Sc2Ti4C3 (space group C2/m) was studied in optPBE-vdW, where its volume equals 15 Å³ per atom. Within PET-MAD-S 1.6 (machine-learned potential), Ga₂S₃ (space group Imm2, #44) ((001) in-plane biaxial strain of +1%) is found to have a volume of 22 Å³ per atom. In the lab, unstrained Ga2S3 (Cc) shows a volume of 21.34 Å³/atom (294 K, diffraction).